DFT results

Experiment gives CaAl2O4 (P21/c) a volume of 12.76 Å³/atom (diffraction) and a formation enthalpy of -2326.3 kJ/mol (298.15 K). At the PBEsol level, CaAl2O4 (P21/m) (compare: mixture) shows a V0 (PBEsol) of 10.32 Å³/atom and a PBEsol formation energy of -3.123 eV per atom.